[PBEsol] orthorhombic lanthanum indium oxide: atomic volume = 14 Å³/atom [measured: volume 13.97 Å³/atom (295 K, diffraction)]
[r2SCAN] BaMg2IrGe (P4/mmm): reflectivity (450 nm) = 42 %, reflectivity (550 nm) = 42 %, reflectivity (633 nm) = 41 %, reflectivity (650 nm) = 41 %
[r2SCAN] strontium selenite (SrSeO3) (Pnma): frequency of the strongest IR mode = 705 1/cm, IR intensity of the most intense mode = 612 km/mol, total intensity of the IR-active modes = 2240 km/mol, ωLO,max = 821 1/cm
[r2SCAN] KErMo2O8 (Pbcn): hole eff. mass (c direction) = 2.2 m₀, mh* along a = 2.6 m₀
[HSE03] CoPtRu2Al4 (P4mm), on the lattice of CoPtNi2Al4: DOS near EF (about ±0.2 eV) = 0.319 states/eV per atom
[PBEsol+DMFT at 600 K with a fixed double counting, paramagnetic] TiMo (Pm-3m), double counting: fixed, kelvin: 600: PM-state E_gap (DMFT) = 0.0 eV, DMFT mass enhancement = 1.10, DMFT-calculated electronic heat capacity coefficient per f.u. = 10.1 mJ/(mol K²), largest persistent on-site moment along one axis in the paramagnetic DMFT solution = 0.20 μB, maximum root-mean-square z component of the instantaneous local moment in DMFT = 1.78 μB
[r2SCAN] Ba2NbO(PO4)2F (P21) (remark: signs depend on the cell's orientation): Pockels coefficient r41 = -0.08 pm/V, Pockels coefficient r52 = -0.02 pm/V
[r²SCAN+rVV10] Sr2YbAsCl3 (P4/mmm): occupied As 4p band centre relative to the VBM = -2.57 eV, electron occupation of the 3p subshell per chlorine atom = 5.6, occupied Cl 3p band centre relative to the VBM = -5.96 eV